Task: estimate the a hybrid's calculation of manganese's light (HSE06 ΔSCF on r²SCAN+U's structure, scaled to measurement) result for Ca2YMg2Ge2O8(AsO4) in I41/acd.
Answer: Eem(Mn²⁺) 2.12 eV